compound; space group; method; V/N [Å^3/atom]; expt.
Ti2CaO5; Pmmn; HSE06 hybrid DFT; 13.0; -
PdMg3; P63/mmc; DFT (PBEsol); 19.2; PdMg3 (P63cm): volume = 19.39 Å³/atom (293 K, diffraction)
YPd3; P63/mmc; r2SCAN meta-GGA; 17.3; YPd3 (Pm-3m): volume = 16.83 Å³/atom (diffraction)
Al2PtEu; Cmcm; PET-OMat-S (machine-learned potential); 20.9; -
Ni2Rh3Ir; P4/mmm; r2SCAN meta-GGA; 12.9; -
Ga5AlP6; Pmm2; DFT (PBEsol); 20.2; -
BeFeSi; Fdd2; r2SCAN meta-GGA; 9.6; -
SrRb2O2; Pbcn; HSE06 hybrid DFT; 24.3; -
Ga5YLa4; P4/mmm; r2SCAN meta-GGA; 25.9; -
SnIn3RhBa; Pmma; r2SCAN meta-GGA; 26.1; -
Rb2CeNi3S6; Fmmm; r2SCAN meta-GGA; 23.8; -
Sr2GeS4; P21/m; r2SCAN+rVV10; 24.8; -